C8H16CuN8Ni (space group P-1) by r²SCAN+rVV10 → mean Bader charge (Cu) 1.09 e, mean Bader charge (Ni) 0.76 e, mean Bader charge (C) 0.58 e, mean Bader charge (N) -1.28 e, mean Bader charge (H) 0.24 e
Sc3Se(010) surface (space group Cmcm) by RPBE → adsorption energy of N by RPBE -3.41 eV
Ni2BC (space group Amm2), 1/1 superlattice by HSE06 → computed band gap 0.0 eV
BaWN3 (space group C2/m) by r²SCAN → distance to the next valence band 0.17 eV
Ca2RhIr3P4 (space group P-4m2) by r²SCAN → width of hyperbolic range 0.00 eV, mean interband ε2 from 800 to 2500 nm 36
Cd2Al2SiGeO8F2 (space group C2) by r²SCAN → energy of formation -2.6 eV per atom
Ba4NdIr3O12 (space group C2/m) by r²SCAN with the gap of HSE06, with independent particles → film's extinction coefficient k at 365 nm 0.44, film's refractive index n at 365 nm 1.34
ScFe2Si2 (space group Pbcm) by r²SCAN → volume 13 Å³ per atom [experimental value: volume 13.44 Å³/atom (diffraction)]
SrNiGe (space group C2/m) by r²SCAN → bulk modulus 51 GPa
La3FeInS7 (space group P6_3) by r²SCAN → energy of formation -1.8 eV per atom
AgAuAl2O4 (space group P-6m2), at p = 2.5 GPa by SCAN → computed smallest direct gap 1.843 eV
Pa2H5 (space group Ibam) by r²SCAN → reflectance (450 nm) 34 %, reflectance (550 nm) 46 %, reflectance (633 nm) 58 %, reflectance (650 nm) 59 %
MgCdHgTe3 (space group C2221) by PBEsol → transverse speed of sound in a polycrystal 1.496 km/s, elastic Debye temperature 154.5 K
InSbO2 (space group R-3m) by HSE06 → computed band gap 0.0 eV
Au4Br3Cl (space group Cmm2) by r²SCAN+rVV10 → volume 26 Å³ per atom
A15 Cr3Ge, ε_biax = -2% in the (001) plane by PBEsol (remark: without LO-TO splitting) → top optical phonon 359 cm⁻¹
FeGa2Al6 (space group P-62m) by r²SCAN → field gradient Vzz (Fe) 4.09 ×10²¹ V/m², field gradient's asymmetry (Fe) 0.01, field gradient Vzz (Ga) 7.33 ×10²¹ V/m², field gradient's asymmetry (Ga) 0.00, quadrupole coupling size (Ga) 30.3 MHz, highest NQR line (Ga) 15.1 MHz
Mn3Pd12Au (space group P4/mmm) by r²SCAN → states at the Fermi level per eV per atom of its element (Mn 3d) 0.19, states at the Fermi level per eV per atom of its element (Pd 4d) 0.92, states at the Fermi level per eV per atom of its element (Au 5d) 0.18
KPb2UCl8 (space group P2/m) by r²SCAN+U shifted to the HSE06 gap → refractive index at long wavelengths 1.84, electronic permittivity 3.38, refractive index at 589 nm 1.92, birefringence at long wavelengths 0.053, birefringence at 589 nm 0.064, onset of direct absorption at 1 per μm 2.53 eV
zinc-blende Si0.5Ge0.5, substitutional phosphorus impurity at the silicon site complexed with a silicon vacancy defect, ordered alloy phase by HSE06 (remark: P_Si–v_Si can rearrange into a lower defect; P_Si(+1) can rearrange into a lower defect) → binding energy (positive if they attract) (between neutral defects) 1.17 eV
AgIn5Te8 (space group F-43m) by r²SCAN+rVV10 → states at the Fermi level 0.043 per eV per atom
Mg2TaN3 (space group C2/m), magnesium vacancy defect, 2d position, fractional coordinates 0, 0.5, 0.5 by r²SCAN with HSE06 band edges → transition level above valence band (+4/-2) 0.49 eV, transition level below conduction band (+4/-2) 1.64 eV
triclinic KGdMo2O8 by r²SCAN → rms displacement at 298 K (K, a) 0.143 Å, rms displacement at 298 K (K, b) 0.117 Å, rms displacement at 298 K (K, c) 0.117 Å, rms displacement at 298 K (Gd, a) 0.081 Å, rms displacement at 298 K (Gd, b) 0.080 Å, rms displacement at 298 K (Gd, c) 0.090 Å
ZrW2O8 (space group C2/m), temperature: 300 K by r²SCAN+rVV10 → frequency below which heat is carried in 100 nm grains (50%) 55 cm-1, frequency below which heat is carried in 100 nm grains (90%) 217 cm-1